Laboratory data

Q: What unit cell volume has been measured for NbC (face-centred cubic, Fm-3m, 8 atoms per cell)?
A: 87.88 Å³.

Task: give the experimental result for NiWO4 (P2/c, 12 atoms per cell, diffraction).
Answer: unit cell volume 127.7 Å³

Q: What unit cell volume has been measured for C10H7F2MnO2 (P-1, Z = 2, 113 K, diffraction)?
A: 473.7 Å³.

Q: What unit cell volume has been measured for Bi2Sr2Ca2Cu3O10 (Bi-2223, I4/mmm, Z = 2)?
A: 535.7 Å³.

Task: give the experimental result for Na3Ce2C4O12F (P63/mmc, Z = 2, diffraction).
Answer: unit cell volume 506.2 Å³

Q: What unit cell volume has been measured for Cu3Pd (Pm-3m, Z = 1, diffraction)?
A: 50.24 Å³.

Q: What unit cell volume has been measured for NbB2 (ε, hexagonal, P6/mmm, 3 atoms per cell)?
A: 27.29 Å³.

Q: What unit cell volume has been measured for HgS (cinnabar, P3121, Z = 3)?
A: 143 Å³.

Q: What unit cell volume has been measured for Ti3NiS6 (P-31c, Z = 2, diffraction)?
A: 338.9 Å³.

Q: What unit cell volume has been measured for CuHgSe2O6 (P21/c, 40 atoms per cell, 293 K, diffraction)?
A: 580.5 Å³.

Q: What unit cell volume has been measured for C12H8Br2CuN4 (P-1, Z = 1, 298 K, diffraction)?
A: 331.7 Å³.

Task: give the experimental result for Ca2MgSi2O7 (akermanite, P-421m, Z = 2, synthetic).
Answer: unit cell volume 306.8 Å³

Task: give the experimental result for InSe (β, P63/mmc, 8 atoms per cell, exfoliated flakes, X-ray diffraction).
Answer: unit cell volume 230.3 Å³

Q: What unit cell volume has been measured for CeAl2 (Fd-3m, 24 atoms per cell, single crystal, X-ray powder diffraction)?
A: 524.8 Å³.

Task: give the experimental result for AgH6C6O4Cl (Cmcm, Z = 4, 18 K, diffraction).
Answer: unit cell volume 731.6 Å³

Task: give the experimental result for Ho10In20Ni9 (P4/nmm, Z = 2, diffraction).
Answer: unit cell volume 1603 Å³